r2SCAN, at 300 K with vibrations predicts that B6O (R-3m) has an equilibrium volume at room temperature (r2SCAN + phonons) of 7.41 A^3/atom. Experimentally, it has a volume of 7.37 Å³/atom (diffraction). r2SCAN, at 300 K with vibrations predicts that triclinic ordered ZrGe0.125Si0.875 (No. 2) has an equilibrium volume at room temperature (r2SCAN + phonons) of 17.96 A^3/atom. r2SCAN, at 300 K with vibrations gives tetragonal MoHfN (No. 129) an equilibrium volume at room temperature (r2SCAN + phonons) of 13.24 A^3/atom.